- Ir$_4$Zn$_3$Sn (space group I4/mmm, #139): r2SCAN atomic volume 14.3 Å3/atom
- ZrNiPd (space group C2/m, #12): r2SCAN atomic volume 15.8 Å3/atom
- Rb2BeO2 (space group Ibam): r2SCAN atomic volume 17.0 Å3/atom
- LaAlTiO$_5$ (space group C2/c, #15), +3% equibiaxial strain in (001): HSE06 atomic volume 13.0 Å3/atom
- CO$_2$ (space group P4$_2$/mnm, #136), at a pressure of 0.5 GPa: HSE06+D3 (remark: doubtful: two programs disagree under rVV10) atomic volume 14.3 Å3/atom; vs experiment: CO2 (Pa-3) at ambient pressure: volume = 14.82 Å³/atom (150 K, diffraction)
- SrYPtGa (space group Amm2): WC atomic volume 25.3 Å3/atom
- Ca2LaRuO6 (space group P-1): r2SCAN atomic volume 13.3 Å3/atom
- BaNi$_2$Al$_9$ (space group P6/mmm, #191): r2SCAN atomic volume 17.8 Å3/atom
- HfTaCu$_2$Si$_4$ (space group P4mm, #99): r2SCAN atomic volume 14.4 Å3/atom
- BaLa5In4 (space group P4/mmm): r2SCAN atomic volume 34.9 Å3/atom
- CrMo3Ru2 (space group R-3m), +2.4% biaxial strain in the (11-20) plane: TM atomic volume 15.0 Å3/atom
- GaB3As3Sb (space group P3m1): PBEsol atomic volume 16.7 Å3/atom
- CaHfN$_2$ (space group P4/nmm, #129): LDA atomic volume 15.1 Å3/atom
- Zn$_2$SnSiN$_4$ (space group Pc, #7): r2SCAN atomic volume 11.8 Å3/atom
- HfVAt$_6$ (space group P-31m, #162): r²SCAN+rVV10 atomic volume 40.0 Å3/atom
- Hf$_3$RuC$_2$N$_2$ (space group R-3m, #166): r2SCAN atomic volume 11.4 Å3/atom